Simulation summary

Formula & Symmetry & System & Method & Result & measured \\
\hline
CaO₆Ta₂ & P-31m, No. 162 & - & r²SCAN & magnetization M 0.00 Bohr magnetons per atom & - \\
BSbTa₃ & Cmcm, No. 63 & without spin polarization & r2SCAN+rVV10 & mean atomic volume 16.8 Å³/atom & - \\
AlSb & F-43m & at 6 GPa & PET-OMAD-S (machine-learned potential) & mean atomic volume 26.5 Å³/atom & AlSb (F-43m) at ambient pressure: volume = 28.86 Å³/atom (diffraction) \\
CdClCsI₂ & Pmmm, No. 47 & biaxially strained by +1% in the (010) plane, cell otherwise fixed & PBE & mean nearest-neighbour distance 3.097 angstrom; shortest Cs–neighbor distance in the first coordination shell 4.054 angstrom; maximum distance from Cs to its first-shell neighbors 4.532 angstrom & - \\